Simulation summary

When Fe2RhIr (space group P4/mmm) is calculated with r2SCAN, the states at Fermi level with spin-orbit coupling is 0.27 per eV per atom and the cohesive energy with spin-orbit coupling is 5.42 eV/atom. We ran r2SCAN+U+rVV10 on LiTlMoCl6 (space group C2) and found that its mean Bader charge (Li) is 0.91 e, its mean Bader charge (Tl) is 0.81 e, its mean Bader charge (Mo) is 2.00 e and its mean Bader charge (Cl) is -0.62 e. We ran r2SCAN on Ca8Ag2Al (space group C2/m) and found that its permittivity at 633 nm (ε1) is -9.2 and its permittivity at 633 nm (ε2) is 9.2. We ran r2SCAN+rVV10 on BaPtSb (space group P-6m2) and found that its mean Bader basin volume (Ba) is 27.2 Å³, its mean Bader basin volume (Pt) is 30.5 Å³ and its mean Bader basin volume (Sb) is 30.3 Å³. When CsFe(SO4)2 (space group P-3) is calculated with r2SCAN+U, the volume is 15 Å³/atom. We ran r2SCAN with HSE06 band edges on a crystalline NbYN2/amorphous Al2O3 stack, with 7 interfacial O atoms per nm² (remark: a learned potential made the glass; doubtful) and found that its hole barrier is 3.197 eV. When Sc3NiAl5 (space group P-62m) is calculated with r2SCAN, the volume is 18 Å³/atom. We ran r2SCAN shifted to the HSE06 gap on Tl2NpO4 (space group I4/mmm) and found that its onset of direct absorption at 1 per μm is 3.79 eV, its computed onset above band gap is 0.98 eV, its onset of direct absorption at 10 per μm is 3.95 eV, its direct absorption at 589 nm is 0.00 per μm and its efficiency of an ideal solar cell 0.5 μm thick by direct absorption is 0.8 %. We ran r2SCAN, from the optical spectrum on Na2Ca2Bi3 (space group I213) and found that its plasma energy of the free electrons is 1.86 eV. We ran r2SCAN on Ca2BN2 (space group R-3m) (spin-orbit: if heavy) and found that its phonon-limited resistivity at 300 K along the best direction in r2SCAN, with any correction for spin-orbit coupling is 20.02 μΩ cm, its ratio of the highest to the lowest resistivity by direction in r2SCAN, with any correction for spin-orbit coupling is 34.54, its phonon-limited resistivity at 77 K by Ziman's formula in r2SCAN, with any correction for spin-orbit coupling is 4.55 μΩ cm, its rise of the phonon-limited resistivity with temperature at 300 K in r2SCAN, with any correction for spin-orbit coupling is 0.368 % per K, its Drude lifetime of the electrons at 300 K in r2SCAN, with any correction for spin-orbit coupling is 27.8 fs and its plasma energy in r2SCAN, with any correction for spin-orbit coupling is 2.44 eV. We ran r2SCAN + spin-orbit coupling on C4H4BaO6 (space group P212121) and found that its valence spin splitting is 17 meV and its conduction spin splitting is 2 meV. When CsLaCdTe3 (space group Cmcm) is calculated with r2SCAN+rVV10, the formation energy is -1.4 eV/atom. When zirconium diselenide (space group R-3m) is calculated with vdW-DF-cx, the computed band gap is 0.2 eV. Experiment gives ZrSe2 (1T, P-3m1) a band gap of 1.2 eV. When AlCo2 (space group Fd-3m) is calculated with PBEsol+DMFT, the largest lasting moment of a d shell in the paramagnet is 0.432 μB, the largest instantaneous moment of a d shell is 1.493 μB and the mass enhancement of the quasiparticles is 1.718. We ran PBEsol on Co2Ni2PtAl5 (space group P2/m) and found that its computed band gap is 0.0 eV. We ran r2SCAN on U3Cu3Sb4 (space group I-43d) and found that its magnetic moment is 0.0 μB/atom. We ran r2SCAN+U on Cs2RbPuF6 (space group Fm-3m) and found that its other spins edge below the valence band top is 4.37 eV and its other spins edge above the conduction band bottom is 0.10 eV. We ran LDA on Ga2Al3P2As3 (space group R3m) and found that its electron effective mass is 0.34 m_e. We ran HSE06 + spin-orbit coupling on In0.5Ga0.5As0.5625P0.4375/In0.3125Al0.0625Ga0.625As, pseudomorphic on InP(001) and found that its electron barrier from the first layer into the second is -0.133 eV, its hole barrier from the first layer into the second is -0.138 eV, its computed first layer's gap is 0.983 eV and its computed second layer's gap is 0.711 eV. When Ba2Ca6Rh (space group Fm-3m) is calculated with r2SCAN, the shear modulus is 7.6 GPa, the Young's modulus is 19.5 GPa, the Poisson ratio is 0.28, the density is 2.64 g/cm³, the hydrostatic bulk modulus is 14.7 GPa and the universal anisotropy index is 1.2. When InGa4Al (space group C2/m) is calculated with r2SCAN, the mean Bader basin volume (In) is 24.4 Å³, the mean Bader basin volume (Ga) is 20.3 Å³ and the mean Bader basin volume (Al) is 13.7 Å³. We ran r2SCAN on HfTi2Ni4As4 (space group Pm) and found that its elastic constant (C46) is 3.0 GPa. We ran B3LYP on CrB (space group Cmcm) and found that its volume is 9 Å³/atom. In the lab, it shows a volume of 8.55 Å³/atom (diffraction). We ran r2SCAN+rVV10 on KCmCl4 (space group P-1) and found that its hole mass (at 18° from [1−10]) is 4.0 m_e, its hole mass (at 21° from [110]) is 8.7 m_e and its hole mass (along c) is 22 m_e.